Simulation summary

TbBiTe3 (space group Fddd) by r2SCAN+rVV10 => mean atomic volume 36.1 Å³/atom
Ta2AsP (space group P-6m2) by PET-MAD-S 1.6 (machine-learned potential) => mean atomic volume 16.5 Å³/atom
AlB2-type ZrB2 by PBEsol => mean atomic volume 10.1 Å³/atom; vs experiment: volume 10.18 Å³/atom (diffraction)
Li2B11C3 (space group Pm) by r2SCAN => mean atomic volume 7.2 Å³/atom
RbSnP (space group P63mc) by r2SCAN+rVV10 => mean atomic volume 30.9 Å³/atom
rock-salt ZrN, at 10 GPa by RPBE => mean atomic volume 11.9 Å³/atom; vs experiment: ZrN (Fm-3m) at ambient pressure: volume 11.99 Å³/atom (diffraction)
Cs2AgWCl6 (space group Fm-3m) by r2SCAN+rVV10 => mean atomic volume 27.2 Å³/atom
CdZn3Te4 (space group P3m1), +2.4% biaxial strain in the (0001) plane by CHGNet 0.3.0 (machine-learned potential) => mean atomic volume 31.7 Å³/atom
ZrMoN (space group P3m1) by LDA => mean atomic volume 13.6 Å³/atom
Th2Bi (space group I4/mmm) by r2SCAN => mean atomic volume 32.1 Å³/atom
B3 ZnO by SCAN => mean atomic volume 11.7 Å³/atom; vs experiment: ZnO (P63mc): volume 11.80 Å³/atom (diffraction)
SnS (space group R3m) by rev-vdW-DF2 => mean atomic volume 24.6 Å³/atom; vs experiment: SnS (Pnma): volume 24.54 Å³/atom (diffraction)